First-principles data

YCrRh6 (P4/mmm) by PBEsol -> cell volume per atom 14.4 Å³/atom
hexagonal Al4SiC4 (P63mc, hexagonal), under uniaxial strain of +2% in the [0001] direction by PBEsol -> computed min. direct gap 1.683 eV [experiment: unstrained Al4SiC4 (hexagonal wurtzite-type Al4SiC4, P63mc): smallest direct gap 3.2 eV (phase modulated spectroscopic ellipsometry)]
Cd2SnGeP4 (I-4), Cd vacancy, site 2c at 0 0.5 0.25, in the growth that favours it most by r2SCAN with HSE06 band edges (remark: further charges may be stable) -> defect formation energy at the valence band maximum (q = +2) 1.60 eV, defect formation energy at the valence band maximum (q = +1) 2.00 eV, defect formation energy at the valence band maximum (q = 0) 2.54 eV, defect formation energy at the valence band maximum (q = -1) 3.08 eV, defect formation energy at the valence band maximum (q = -2) 3.36 eV
monoclinic ordered Hf0.25Zr0.75Se3 (Cm, monoclinic) by r2SCAN+D3(BJ) -> cell volume per atom 23.9 Å³/atom
tetragonal ordered Sn0.25Ge0.5Si0.25 (I-42d, tetragonal) by r2SCAN -> E above hull 38 meV/atom, E_coh per atom 3.88 eV atom⁻¹, volumetric mass density 4.92 g/cc, heat of formation with spin-orbit effects included 0.039 eV atom⁻¹
Cs2SiTe3 (C2/m) by r2SCAN+rVV10 -> bulk modulus B_0 12 GPa
a-GeTeSe (atomic ratio Ge:Te:Se = 12:70:18) by r2SCAN+rVV10 (remark: a learned potential made the glass) -> gravimetric density 5.321 g/cc, Young's modulus of elasticity 18.184 GPa, average coordination number Z 2.387, mean bond length 2.680 angstrom, formation energy per atom (E_form) 0.045 eV atom⁻¹
TiCo3Pd5 (Imm2) by EAM (force field) -> lowest zone-centre optic mode frequency (negative when imaginary) 115.4 cm⁻¹
rhombohedral Mg2Hf2Pt3 (R-3m, rhombohedral), (10-11) slab, slab thickness = 11.7 Å by r2SCAN+D3(BJ)-ATM -> density of states within about 0.2 eV of the Fermi energy 0.403 states/eV per atom
Mn3O2F4 (C2) by r2SCAN+U -> effective DOS N_v (T = 300 K) 1.6e+20 per cm³, energy offset ΔE to the next same-spin valence band 0.30 eV, absolute energy difference between the majority- and minority-spin VBMs 1.92 eV
hexagonal W2AlC (P-6m2, hexagonal) by r2SCAN -> ΔH_f 0.01 eV atom⁻¹
orthorhombic Li4TiO4 (lithium orthotitanate) (Cmcm, orthorhombic) by r2SCAN -> frequency-pressure slope of the highest phonon mode 4.8 cm-1/GPa, mode Grüneisen parameter γ(ω_max) 0.53, minimum mode Grüneisen parameter γ_min (ω ≥ 50 cm-1) 0.06, volumetric elastic modulus 86 GPa
tetragonal Rb2AlH5 (P4/mmm, tetragonal) by LDA -> lowest zone-centre optic mode frequency (negative when imaginary) 74.36 cm⁻¹
orthorhombic Ba2InGaO5 (Imma, orthorhombic), antisite indium on the barium sublattice by r2SCAN with HSE06 band edges -> no. of unpaired e⁻ (charge +1) 0.00, no. of unpaired e⁻ (charge 0) 1, no. of unpaired e⁻ (charge -1) 0.00
a-Ti24.8Ta4.8Zn4.4O66 by r2SCAN+rVV10 (remark: a learned potential made the glass) -> specific mass 4.83 g/cc
monoclinic CaMg5S6 (C2/m, monoclinic) by r2SCAN -> bulk-to-shear modulus ratio 1.45, longitudinal acoustic velocity 7.40 km s⁻¹, transverse wave speed c_T 4.44 km s⁻¹, Debye sound velocity v_D 4.91 km s⁻¹, Debye temperature 552 K, minimum lattice thermal conductivity κ_min 1.3 W m⁻¹ K⁻¹